DFT results

Q: What does r2SCAN+rVV10 with HSE06 band edges give for Pbcm CaNb2O4(010) on Pbca HfO2(011)?
A: The valence band lineup (CaNb2O4 measured from HfO2) is 4.10 eV and the conduction band lineup (CaNb2O4 measured from HfO2) is 0.18 eV.

Q: What does r2SCAN+U give for strontium calcium cobalt fluoride (SrCaCoF7) in Pnma?
A: The rms vibrational amplitude of Co in the a direction at 298 K is 0.090 Å, the rms displacement of Co along the b axis at 298 K is 0.084 Å, the rms displacement of Co along c at 298 K is 0.079 Å, the rms vibrational amplitude of F in the a direction at 298 K is 0.144 Å, the rms displacement of F along the b axis at 298 K is 0.130 Å and the rms displacement of F along c at 298 K is 0.125 Å.

Task: estimate the r2SCAN result for the Sc-Ti-Al compound Sc2TiAl9 in P4/mmm.
Answer: real part of the dielectric constant at a wavelength of 633 nm 8.2 and imaginary part of the dielectric function at 633 nm 28

Task: estimate the HSE12s result for the Ni-Ag-Sn compound NiAgSn2 in P2_1/m (in the NiCuSn2 lattice).
Answer: electronic DOS in a window of about ±0.2 eV centered on the Fermi energy 0.261 states/eV per atom

Task: estimate the LDA result for CdCu2I4 in I-42m.
Answer: direction-averaged hole mass mh (harmonic mean) 0.473 m_e

Q: What does r2SCAN give for NaAmPO4 in P3m1?
A: The magnetic polarization J is 0.90 T.

Q: What does HISS give for Ga5AlN2P4 in P3m1?
A: The computed bandgap is 0.3 eV.

Q: What does r2SCAN give for YScCTe in P6_3mc?
A: The bulk elastic modulus is 98 GPa.

Q: What does r2SCAN give for cesium sodium silver fluoride (Cs2NaAg3F12) in R-3?
A: The electron DOS effective mass is 35 m_e, the CB effective density of states at 300 K is 5.2e+21 cm^-3, the energy separation to the next conduction band is 0.00 eV, the hole effective mass mh* is 6.0 m_e, the hole density-of-states effective mass is 8.1 m_e and the effective DOS Nv (T = 300 K) is 5.8e+20 cm^-3.

Q: What does r2SCAN give for the (102) face of Ba-In compound BaIn6 in P4/nbm (remark: perhaps lowered by a distortion)?
A: The γ_surf is 0.6 J/m2.

Task: estimate the r2SCAN+rVV10 result for hexagonal GaTe in P6_3/mmc.
Answer: modulus of rigidity (G) 17.0 GPa, Young's modulus 41.9 GPa, Poisson's ratio (μ) 0.23, density 5.38 g/cm³, bulk modulus 22.7 GPa and universal anisotropic index 2.3
Measurements on GaTe (C2/m) find a bulk modulus of 36.1 GPa (high-pressure diffraction). Measurements on GaTe (monoclinic, C2/m) find a density of 5.44 g/cm³.

Task: estimate the r2SCAN-L result for the Pt-Cu compound PtCu3 in Pm-3m ((001) in-plane biaxial strain of +1.2%).
Answer: mean atomic volume 13 Å^3/atom

Q: What does HSE06 give for the Sc-Rh-Ga-Al compound ScRhGaAl4 in P4/mmm?
A: The minimum optical phonon frequency ω_min at the Γ point (imaginary modes negative) is 132.8 1/cm.

Task: estimate the r2SCAN+U result for FeVO4 in I-4.
Answer: in-plane (ab) hole effective mass 6.4 m_e and c-axis hole mass mh,c 15 m_e

Q: What does HSE06 give for the (100) surface of Sr2CaZn9 in C2/m (9.0 Å film)?
A: The computed bandgap is 0.0 eV.

Q: What does r2SCAN+rVV10 give for SrInSnH in P3m1?
A: The in-plane (ab) hole effective mass is 0.13 m_e and the c-axis hole mass mh,c is 0.72 m_e.